compound; symmetry; system; theory; remark; result; measured
Ca2ScO3; Immm; (001) surface; r2SCAN+rVV10; -; work function 3.5 eV; -
hexagonal Ti₄GaSn; P6̄m2, #187; -; r²SCAN; -; "log moment slope with log volume 7.53; hydrostatic bulk modulus 118 GPa"; -
tetragonal SnVO₄; I4₁md, #109; -; r2SCAN+U; -; "mean phonon frequency (Sn) 211 cm-1; mean phonon frequency (V) 285 cm-1; mean phonon frequency (O) 457 cm-1"; -
cubic Bi₁₂SnO₂₀; I23, #197; -1.2% [111] uniaxial strain; r²SCAN; -; lowest optical phonon at the zone centre (negative if imaginary) 46.31 cm⁻¹; -
film of Sb(0001) on PbF₄(001); -; -; r2SCAN+rVV10; this method failed a lab check: work of separation; work of separation 2.77 J/m²; -
hexagonal Ni₅Si₃; P6₃/mcm, #193; -; r²SCAN; -; "permittivity at 633 nm (ε1) 0.83; permittivity at 633 nm (ε2) 19"; -
cubic ScNi₂; Fd3̄m, #227; -; RPBE; -; formation energy -0.5 eV per atom; formation enthalpy = -129 kJ/mol (powder, direct synthesis calorimetry)
monoclinic MnBrF; P2₁/m, #11; -; HSE; -; calculated band gap 4.5 eV; -
orthorhombic Sc₃As₂S; Immm, #71; -1% (100) biaxial strain; HSE; -; lowest optical phonon at the zone centre (negative if imaginary) 118.9 cm⁻¹; -
GaAs0.4375P0.5625/AlP on AlP(001); -; -; HSE06 + SOC; -; "electron barrier from the first layer into the second -0.597 eV; hole barrier from the first layer into the second 0.937 eV; calculated first layer's gap 1.910 eV; calculated second layer's gap 2.250 eV"; -
cubic MnFeCoAl; F4̄3m, #216; -; r²SCAN; -; "electrons per atom (filled shells, Al 3p) 2.7; band centre from the Fermi level (filled shells, Al 3p) -3.74 eV"; -
monoclinic TiMoReS₆; Cm, #8; 3 GPa; r2SCAN+D3(BJ); -; calculated band gap 0.0 eV; -